With HSE06, we obtain for TaMo₂ in Fd-3m, #227 a near-Fermi-level density of states (DOS, window half-width ≈ 0.4 eV) of 0.702 states/eV per atom. With r2SCAN, we obtain for the (110) surface of CuAl5 in Pmmm (6.7 Å film) a mean nearest-neighbour distance of 2.707 angstrom, a vertical distance between the film's topmost and bottommost nuclei of 4.594 angstrom and a minimum interatomic distance of 2.617 angstrom. With HSE06, we obtain for ordered Sr₀.₇₅Ca₀.₂₅O in I4/mmm, #139 a calculated band gap of 4.9 eV. Calculations on aluminum on the magnesium site (Al_Mg) in MgO with HSE06 (remark: shallow levels aren't counted) yield an energetically favoured charge state throughout the gap of 1 e. With r2SCAN with hybrid band edges, we obtain for the amorphous Ga₀.₈Si₀.₂O₀.₉₇N₀.₄₂/4H-SiC interface (remark: a learned potential made the glass; this method failed a lab check: barrier for electrons) a ΔEc (Ga₀.₈Si₀.₂O₀.₉₇N₀.₄₂ relative to 4H-SiC) of -0.561 eV. With HSE06, we obtain for TmP₅ in P2₁/m, #11 (remark: 4f levels left out) a calculated band gap of 0.7 eV. Calculations on a neutral silicon antisite on the gold site (Si_Au) in TbAu₂Si₂ in I4/mmm, #139 (25-atom cell) with PBEsol yield an average outward movement of the atoms coordinating the defect site of 0.000 angstrom and a maximum host-atom displacement Δr_max of 0.053 angstrom. With r2SCAN+rVV10 with HSE06 band edges, we obtain for the P-3m1 La₂O₃(0001)/C2/c CaAl₄O₇(100) heterojunction a barrier height for holes going from La₂O₃ to CaAl₄O₇ of 0.978 eV and a barrier height for electrons going from CaAl₄O₇ to La₂O₃ of 0.372 eV. Calculations on TiGa₂ in Cmmm, #65 (on the lattice of TiAl2) with r2SCAN yield a near-Fermi-level density of states (DOS, window half-width ≈ 0.2 eV) of 0.379 states/eV per atom. Calculations on a (110) film of Ru2AuAl3 (about 11 Å thick (on the ordered crystal's own axes), with Mg for the outermost Al) with PBEsol yield a calculated band gap of 0.0 eV. With LDA, we obtain for MgHf₂O₅ in Cmcm, #63 a calculated band gap of 4.8 eV. With r2SCAN+rVV10, we obtain for a-SiO₁.₂₁₇N₀.₅₂₂ (remark: a learned potential made the glass; the cells have voids) a constant-volume specific heat (harmonic approximation, 500 K) of 0.965 J g⁻¹ K⁻¹ and a constant-volume specific heat (harmonic approximation, 600 K) of 1.03 J g⁻¹ K⁻¹. With HSE06+D3, we obtain for CuBeAuSnTe4 in I-4 a calculated direct band gap of 0.81 eV, a ρ of 6.97 g/cm^3 and an E_hull (compound itself excluded from the hull) of 42 meV per atom. With r2SCAN, we obtain for Ti2Pt9Au in P4/mmm an avg. Bader charge (Ti) of 1.70 e, an avg. Bader charge (Pt) of -0.38 e and an avg. Bader charge (Au) of -0.01 e. With HSE06, we obtain for CdAl₂S₄ in I4/m, #87 an atomic volume of 24 Å³/atom. In the lab, CdAl2S4 (I-4) shows a volume of 22.82 Å³/atom (diffraction). Calculations on Cu2MgGeSe4 in I-42m with r2SCAN yield a ρ of 4.96 g/cm^3, an E_hull (compound itself excluded from the hull) of 18 meV per atom and a cohesion energy of 3.52 eV atom⁻¹.